DFT results

Cu5V2O10 (P21/c) was studied in r²SCAN, where its volume per atom equals 11.7 Å³ per atom. In the lab, it shows a volume of 11.50 Å³/atom (diffraction).